Calculated properties

Crystal; Symmetry; Case; Theory; Remark; Result; experimental value
Hf4ZnGeC2; P-6m2; -; r2SCAN meta-GGA; -; "zz component of the Zn electric-field-gradient tensor in its principal axis system -12.5 ×10²¹ V/m²; asymmetry parameter of the electric field gradient at Zn 0.00; absolute value of the nuclear quadrupole coupling constant of zinc 36.8 MHz; highest nuclear quadrupole resonance frequency of zinc 11.0 MHz; zz component of the Ge electric-field-gradient tensor in its principal axis system -21.0 ×10²¹ V/m²; asymmetry parameter of the electric field gradient at Ge 0.00"; -
Ba2ScNpO6; Fm-3m; -; r2SCAN meta-GGA; -; "energy above the convex hull 0.0 meV/atom; atomization energy per atom 6.42 eV/atom; ρ_calc 7.09 g/cm3; DFT+SOC formation energy -3.489 eV/atom"; -
Eu3Gd(PO4)4; Cm; -; r2SCAN meta-GGA; -; "mh* along b 26 m_0; effective hole mass 3° away from the [101] direction 26 m_0"; -
Y6Al2SiS14; P3; -; r2SCAN meta-GGA; -; cV(298 K) 0.479 kJ/(kg K); -
Se; Cc; -; r²SCAN+rVV10; -; "dE_g/dP -182 meV/GPa; theoretical band-gap deformation potential dE_g/d ln V 1.35 eV; theoretical direct band gap deformation potential ∂Eg,dir/∂ln V 0.59 eV; bulk modulus of elasticity 7.4 GPa"; "Se (P3121): pressure slope of the gap -200 meV/GPa; Se (P3221): bulk modulus 14.9 GPa (single crystal, high-pressure single-crystal X-ray diffraction)"
GaAl4P4As; R3m; +1.2% shear strain between [0001] and [11-20]; HSE06 hybrid DFT; -; theoretical VBM–CBM gap 2.0 eV; -
K2CuCoCl6; P-1; -; r²SCAN+U; -; CBM effective mass 2.20 m_0; -
Fe2Pt8Cu; C2/m; -; r2SCAN meta-GGA; -; "plasma frequency ωp 3.54 eV; Fermi-surface rms average of vF 3.20 ×10⁵ m/s; resistivity–mean free path product (ρλ) 15.3 ×10⁻¹⁶ Ω m²; minimum plasma frequency 3.29 eV; ωp,max 3.70 eV; product of resistivity and electron mean free path along the most favourable axis 13.8 ×10⁻¹⁶ Ω m²"; -
YbPd2Ge2; I4/mmm; -; r2SCAN meta-GGA; -; density of states at the Fermi energy including spin-orbit interaction 1.36 per eV per atom; -
TaTi2AlB; P4/mmm; -; HSEsol; -; lowest ω_opt(Γ) (< 0 if imaginary) 151.6 cm⁻¹; -
Cu2TiO5; C2; -; r2SCAN meta-GGA; -; volume 11 Å³ per atom; -
Rh2NiGa; Fm-3m; -; r2SCAN meta-GGA; -; DOS at the Fermi level 0.84 per eV per atom; -
FeTi2O2(PO4)2; P2_1/c; -; r²SCAN+U; without scattering by spins; "κL along a at room temperature (BTE, r2SCAN+U) 3.71 W/mK; b-axis κL at room temperature from the phonon BTE with r2SCAN+U 3.82 W/mK; r²SCAN+U Boltzmann transport lattice thermal conductivity κ_lat along [001] at room temperature 2.96 W/mK; lattice thermal conductivity along the most conductive direction at room temperature (BTE, r2SCAN+U) 4.39 W/mK; directionally averaged isotopically pure lattice thermal conductivity κ_lat at room temperature from the Boltzmann transport equation with r²SCAN+U 3.70 W/mK"; -
Rb2VCl4; I4/mmm; -; HSE06 hybrid DFT; -; theoretical VBM–CBM gap 4.0 eV; -
HgF2·H2O; P-1; (010) face; r²SCAN+rVV10; -; "surface ionization potential (semilocal DFT) 8.07 eV; surface electron affinity at the semilocal level 5.80 eV"; -
Ba3AsN; P6_3/mmc; -; r²SCAN+rVV10; -; "energy above the convex hull 0.0 meV/atom; atomization energy per atom 3.98 eV/atom; ρ_calc 5.58 g/cm3"; -
Ba2PdCu3Ge4; P-4m2; -; r2SCAN meta-GGA; -; "ratio of absorption cross-section to particle volume for a small sphere suspended in water at wavelengths of 400 to 700 nm 26 μm²/μm³; ratio of absorption cross-section to particle volume for a small sphere suspended in water at wavelengths of 700 to 1350 nm 5.7 μm²/μm³"; -
NiPd4Ag2; Cmmm; -; r2SCAN meta-GGA; -; "unscreened Drude plasma frequency ħω_p 6.15 eV; minimum unscreened ħω_p over polarizations 5.43 eV; lowest volume plasmon energy Ep 7.62 eV; −ε1/ε2 at 633 nm 0.64; αs (opaque sample) 29 %; visible light transmission (VLT) through a 10 nm film 26 %"; -
Na2BaSr2Sn2; R-3m; -; r2SCAN meta-GGA; -; "average partial charge on sodium by Bader partitioning 0.74 e; average partial charge on barium by Bader partitioning 1.16 e; average partial charge on strontium by Bader partitioning 1.24 e; average partial charge on tin by Bader partitioning -2.56 e"; -
LaZrAsO; P4/nmm; -; r2SCAN meta-GGA; -; DOS at the Fermi level 0.51 per eV per atom; -
PtSeS; P3m1; holes; HSE06+SOC; -; "Seebeck coefficient (1e+18 cm⁻³ doping, 300 K) 465 uV/K; Seebeck coefficient (1e+19 cm⁻³ doping, 300 K) 271 uV/K; Seebeck coefficient (1e+20 cm⁻³ doping, 300 K) 110 uV/K; Seebeck coefficient (1e+21 cm⁻³ doping, 300 K) 35 uV/K"; -
ErCuSn; P6_3/mmc; -; r2SCAN meta-GGA; -; "average partial charge on erbium by Bader partitioning 1.57 e; average partial charge on copper by Bader partitioning -0.54 e; average partial charge on tin by Bader partitioning -1.03 e"; -
LaPdScTe3; P2_1/m; -; r²SCAN+SOC; The undoped crystal's own electrons and holes change the coefficient by 10 μV/K or more up to 10²⁰ per cm³ at 300 K, up to 10²⁰ at 600 K and up to 10²⁰ at 900 K, and the second set's often at heavier doping and lower temperature too. Those values, of which some even have their sign reversed, hang on the overlap, and on giving electrons and holes the same relaxation time. r2SCAN can close a real gap. HSE06 gives these bands no gap; "thermopower S (undoped, best-conducting direction, 300 K) 19 uV/K; thermopower S (undoped, best-conducting direction, 600 K) 17 uV/K; thermopower S (undoped, best-conducting direction, 900 K) -1 uV/K; intrinsic S at room temperature along the principal axis with the second-largest σ -34 uV/K; intrinsic S at T = 600 K along the principal axis with the second-largest σ -52 uV/K; intrinsic S at T = 900 K along the principal axis with the second-largest σ -65 uV/K"; -
K2Y2ZrSe6; C2/m; -; r²SCAN+rVV10; -; "mh* along b 0.43 m_0; mh* along a 0.48 m_0; hole effective mass mh* normal to the (001) plane 8.7 m_0"; -